Calculated properties

Task: estimate the PBEsol, quasi-harmonic to first order, at constant pressure result for NiH (Fm3̄m).
Answer: molar heat capacity Cp at 300 K using the PBEsol functional 36.0 J/(mol K)

Q: What does a learned potential, harmonic, at constant volume, on a structure that the potential relaxed and DFT didn't give for SnIrZr (Pnma) (element: Sn)?
A: The harmonic heat capacity at 298 K by a learned potential is 71.7 J/(mol K).

Task: estimate the PET-OMat, quasi-harmonic to first order, at constant pressure (on a structure that the potential relaxed and DFT didn't) result for Yb2NiAg2Zn4 (Cm).
Answer: Cp at 300 K (MLIP) 225.0 J/(mol K)

Q: What does PBEsol+DMFT at 600 K with U = 8.1 eV, J = 0.5 eV and a fixed double counting, paramagnetic give for CoS2 (Pa-3) (u: 8.1, j: 0.5, double counting: fixed, kelvin: 600)?
A: The DMFT-calculated electronic gap of the paramagnet is 0.0 eV, the DMFT mass enhancement is 2.1, the γ per formula unit (DMFT) is 13.9 mJ/(mol K²), the largest dynamically screened local magnetic moment along a single axis in the paramagnetic phase (DMFT) is 0.6 Bohr magnetons and the largest DMFT instantaneous on-site magnetic moment (z component) is 1.40 Bohr magnetons.
Experimentally, CoS2 (Pa-3) has a band gap of 0 eV (a metal, no gap) and a Sommerfeld coefficient of 21 mJ/(mol K²) (ferromagnetic state).